Simulation summary

| Compound | Symmetry | Theory | r2SCAN band gap with spin-orbit coupling [eV] | observed |
|---|---|---|---|---|
| C11H6Cl2FN | P-1 | r²SCAN with spin–orbit coupling | 3.48 | - |
| triclinic C$_{2}$O$_{3}$F$_{6}$ | P$\bar{1}$ | r²SCAN with spin–orbit coupling | 5.49 | - |
| monoclinic Li$_{2}$TlAg$_{3}$Br$_{6}$ | C2/m | r²SCAN with spin–orbit coupling | 2.44 | - |
| orthorhombic SrCaBiSbO$_{6}$ | P222 | r²SCAN with spin–orbit coupling | 2.23 | - |
| tetragonal BaZrN$_{2}$ | I$\bar{4}$2d | r²SCAN with spin–orbit coupling | 2.59 | BaZrN2 (P4/nmm): band gap = 1.97 eV (polycrystal, optical absorption edge) |
| monoclinic Ba(SCN)$_{2}$ | C2/c | r²SCAN with spin–orbit coupling | 4.36 | - |
| trigonal Ba$_{3}$CaGe$_{2}$O$_{6}$ | P$\bar{3}$m1 | r²SCAN with spin–orbit coupling | 2.49 | - |